First-principles data

Experimentally, Cr1 Na1 O6 Si2 (C2/c) has a bulk modulus of 127.5 GPa (single crystal, single-crystal X-ray P-V data to 9.28 GPa). DFT-r2SCAN predicts that Cr1 Na1 O6 Si2 in C2/c, no. 15 has an incompressibility of 133 GPa.